Calculated properties

When the silver cadmium tin bromide Ag2CdSnBr6 in R3 is calculated with PBEsol, the elastic Debye temperature is 125.9 K.

When Y3CSe in C2/c is calculated with r2SCAN, the resistivity times mean free path along worst axis is 89.8 ×10⁻¹⁶ Ω m² and the spin polarisation of current is -11 %.

We ran r2SCAN on Ca2NiIr2 in Immm and found that its elastic constant (C11) is 196 GPa, its elastic constant (C12) is 114 GPa, its elastic constant (C13) is 39.0 GPa, its elastic constant (C22) is 299 GPa, its elastic constant (C23) is 56.0 GPa and its elastic constant (C33) is 151 GPa.

We ran r2SCAN on intermetallic WCrMnAl in F-43m and found that its states at Fermi level with spin-orbit coupling is 0.73 per eV per atom and its cohesive energy with spin-orbit coupling is 4.50 eV/atom.

When As on W's site in amorphous WO3 is calculated with HSE06 (remark: this method failed its lab check; a learned potential made the glass), the standard deviation over sites of the transition level above valence band (0/-1) is 0.14 eV, the standard deviation over sites of the transition level above valence band (-2/-3) is 0.96 eV and the standard deviation over sites of the transition level above valence band (-1/-3) is 0.49 eV.

We ran PBEsol on the (100) face of intermetallic TaCo2Al5 in I4/mmm (film 3.9 angstroms in thickness) and found that its work function is 4.46 eV.

We ran r2SCAN on Sr2BN2Br in R-3m (600 K) and found that its frequency below which heat is carried (50%) is 66 cm-1 and its frequency below which heat is carried (90%) is 139 cm-1.

When the cadmium tin sulfide Cd2SnS4 in I-42m is calculated with PBEsol, the hole mass (harmonic mean over directions) is 0.446 m_e, the shear modulus (Hill average) is 13.12 GPa, the Young's modulus (Hill average) is 33.94 GPa, the elastic constant C11 is 36.52 GPa, the elastic constant C12 is 18.10 GPa and the elastic constant C13 is 25.04 GPa.

In the lab, Hg3AsSe4Br (P63mc) shows an optical gap of 2.1 eV (taken as an indirect gap, at an unstated temperature, from a Tauc plot of absorption, on a single crystal). When Hg3AsSe4Br in P63mc is calculated with HSE06, the theoretical least direct gap is 2.19 eV, the theoretical band gap with spin-orbit coupling is 1.88 eV and the theoretical least direct gap with spin-orbit coupling is 2.06 eV.

We ran r2SCAN on LaCo2B2N in I4/mmm and found that its field gradient Vzz (La) is 1.81 ×10²¹ V/m², its field gradient's asymmetry (La) is 0.00, its quadrupole coupling size (La) is 9.03 MHz, its highest NQR line (La) is 1.94 MHz, its field gradient Vzz (Co) is 4.49 ×10²¹ V/m² and its field gradient's asymmetry (Co) is 0.00.

We ran r²SCAN+rVV10 on amorphous Ta40Al31Hf29 oxide (remark: a learned potential made the glass) and found that its density is 7.15 g/cm³.

We ran r²SCAN+rVV10 on C11H9ClCuN9 in P2_1/m and found that its elastic constant (C46) is -10.0 GPa.

When B on the Si site in Ca4Al2Si2O11 in C2 (growth conditions giving the lowest defect formation energy) is calculated with r²SCAN with HSE06 band edges, the formation energy with Fermi level in mid gap is -0.44 eV.

When the gadolinium cobalt silicide GdCo9Si2 in I4_1/amd is calculated with r2SCAN, the shear modulus is 62.8 GPa, the Young's modulus is 167 GPa, the Poisson ratio is 0.33, the density is 8.39 g/cm³, the hydrostatic bulk modulus is 153 GPa and the universal anisotropy index is 0.36.

We ran r²SCAN+SOC on holes in antifluorite Rb2S in Fm-3m and found that its Seebeck coefficient at 300 K (doping 1e+18 per cm³) is 817 μV/K, its Seebeck coefficient at 300 K (doping 1e+19 per cm³) is 618 μV/K, its Seebeck coefficient at 300 K (doping 1e+20 per cm³) is 420 μV/K and its Seebeck coefficient at 300 K (doping 1e+21 per cm³) is 222 μV/K.

We ran r²SCAN+rVV10 on the potassium lithium plutonium bromide KLiPuBr5 in C2/c and found that its theoretical least direct gap is 1.03 eV and its theoretical band gap with spin-orbit coupling is 0.90 eV.

We ran PBE0 on cubic Laves phase LuAl2 and found that its formation energy is -0.54 eV per atom.

We ran LAK on zinc-blende AlP and found that its volume is 20.8 Å³ per atom.

We ran r²SCAN+rVV10 on the francium hydride FrH2 in C2/m and found that its energy above hull is 19 meV/atom, its density is 4.77 g/cm³ and its formation energy with spin-orbit coupling is -0.136 eV/atom.

We ran r2SCAN on intermetallic Zr6RhBi in Pm-3 and found that its states at Fermi level with spin-orbit coupling is 1.10 per eV per atom.

When the (100) face of intermetallic BaAu in Pnma (terminated by Au over Ba) is calculated with r2SCAN, the work function is 3.02 eV.

We ran HSE06 on intermetallic ZrTiAg in I4mm (uniaxial strain ε = +1% along [100]) and found that its lowest optical phonon at the zone centre (negative if imaginary) is 123.0 cm⁻¹.

We ran r²SCAN+rVV10 with HSE06 band edges on K3OI (110) grown on AlN (11-20) and found that its valence offset (film less substrate) is 3.69 eV and its conduction offset (film less substrate) is 0.400 eV.

When EuCr2As2 in I4/mmm is calculated with r2SCAN, the colour CIELAB (L*) is 65, the colour CIELAB (a*) is 1, the colour CIELAB (b*) is -2 and the colour CIELAB (C*) is 2.

When Hf3CuBi in C2/m is calculated with r2SCAN, the unscreened plasma energy of free electrons is 2.67 eV, the least unscreened plasma energy over polarisations is 1.72 eV, the lowest plasmon is 16.01 eV, the sunlight absorbed by an opaque piece is 46 %, the daylight through a 10 nm film is 26 % and the width of hyperbolic range is 0.00 eV.

When MgZn3TeS3 in Cmc2_1 is calculated with r²SCAN+rVV10, the magnetic moment is 0.00 μB per atom.

We ran r2SCAN on intermetallic BaSr4Pd2 in Ima2 and found that its mean Bader charge (Ba) is 0.81 e, its mean Bader charge (Sr) is 0.87 e and its mean Bader charge (Pd) is -2.15 e.

When Na3N (Pm-3m) is measured, the volume is 26.37 Å³/atom (293 K, diffraction). We ran HISS on anti-ReO3-type Na3N and found that its volume is 25.7 Å³ per atom.

When intermetallic RuCu5Al4 in P3m1 is calculated with HISS, the magnetic moment is 0.14 μB per atom.

We ran r²SCAN+rVV10 on the BaHBr (001)/AgInSe2 (101) interface and found that its work of separation is 0.220 J/m², its shortest distance across is 2.85 Å and its interface dipole is -0.0723 eV.

We ran r²SCAN+rVV10 with HSE06 band edges on Ni on the Mg site in magnesium mercury telluride Mg2HgTe3 in Cc (Wyck. 4a, frac. coords. 0 0.08 0, most defect-favoring growth limit) and found that its formation energy with Fermi level in mid gap is 0.82 eV.

We ran r2SCAN on intermetallic Nb3WRe in Cmcm and found that its mean Bader basin volume (Nb) is 14.7 Å³, its mean Bader basin volume (W) is 18.9 Å³ and its mean Bader basin volume (Re) is 20.8 Å³.